compound & symmetry & case & theory & remark & result & experiment \\
\hline
Ba$_4$SbCl$_5$ & #71 & - & r2SCANh & - & computed E$_g$ (direct) 2.052 eV & - \\
Li$_3$VO$_4$ & #13 & -1% strain applied along the [010] axis & sX-LDA & - & computed E$_g$ (direct) 3.885 eV & unstrained Li3VO4 (Pmn21): optical gap = 3.87 eV (single crystal, UV-visible transmission edge) \\
SnBr$_2$I$_2$ & #15 & - & HSE06+D3(BJ) & - & computed E$_g$ (direct) 3.121 eV & - \\
LaBS$_3$ (100) & #11 & 5.0 Å thick & HISS & - & computed E$_g$ (direct) 3.217 eV & bulk LaBS3 (Pna21): band gap = 2.9 eV (powder, diffuse reflectance) \\
zinc-blende Si$_{0.5}$Ge$_{0.5}$ & #216 & - & HSE06 & - & computed E$_g$ (direct) 2.581 eV & - \\
Zn$_2$PN$_3$ & #36 & +1% strain applied along the [100] axis & HSE06 & - & computed E$_g$ (direct) 4.978 eV & - \\
TlYbSe2 & P63/mmc & on the lattice of CsYbSe2 & r2SCAN & 4f levels left out & computed E$_g$ (direct) 2.442 eV & - \\
LuSc3In2F14 & Imm2 & - & SCAN & - & computed E$_g$ (direct) 4.407 eV & - \\
AgCuS (100) & #62 & 11.9 Å thick & r2SCAN & - & computed E$_g$ (direct) 0.427 eV & bulk AgCuS (room-temperature orthorhombic (beta), Cmc21): band gap = 0.9 eV (optical diffuse reflectance) \\
C$_2$H$_5$Cl & #14 & - & B3PW91 & - & computed E$_g$ (direct) 7.621 eV & - \\
Mg$_3$Al$_2$O$_6$ & #160 & - & evGW@r2SCAN & - & computed E$_g$ (direct) 6.873 eV & - \\
Rb2Cu2STe & Amm2 & - & HSE06 & - & computed E$_g$ (direct) 2.586 eV; hole effective mass (harmonic mean over directions) 1.076 m_0 & - \\
BGaAl$_3$As$_5$ & #44 & - & HSE06 & - & computed E$_g$ (direct) 1.553 eV & - \\
ordered Cd$_{0.25}$Mg$_{0.75}$O & #65 & - & vdW-DF-cx & - & computed E$_g$ (direct) 2.464 eV & - \\
Ba$_2$SrWO$_6$ & #12 & - & Hartree-Fock & - & computed E$_g$ (direct) 12.60 eV & - \\
Ba2SeTe & P4/mmm & - & HSE06 & - & computed E$_g$ (direct) 2.505 eV & - \\
Sr$_4$SO$_3$ & #215 & - & B1WC & - & computed E$_g$ (direct) 3.680 eV & - \\
Sr$_2$MgI$_6$ & #12 & - & vdW-DF3-opt1 & - & computed E$_g$ (direct) 3.078 eV & - \\
CdSnS$_2$ (11-20) & #186 & 4.0 Å thick & HSE06 & - & computed E$_g$ (direct) 2.664 eV & - \\
Ga2AlPAs2 & Imm2 & -3% biaxial strain in the (010) plane, other dimensions held & GW (G₀W₀@PBEsol) & - & computed E$_g$ (direct) 1.860 eV & - \\
Ga2AlBAs4 & P3m1 & on the lattice of Ga2AlBP4 & HSE06 & - & computed E$_g$ (direct) 0.850 eV & - \\
ordered Cd$_{0.4}$Zn$_{0.6}$Se$_{0.8}$Te$_{0.2}$ & #44 & - & vdW-DF3-opt1 & - & computed E$_g$ (direct) 0.363 eV & - \\
PbNb$_2$O$_6$ & #51 & - & HSE06 & - & computed E$_g$ (direct) 3.654 eV; median energy of optical transitions 6.658 eV & - \\
YWN$_3$ & #40 & - & HSE06 & - & computed E$_g$ (direct) 2.740 eV & - \\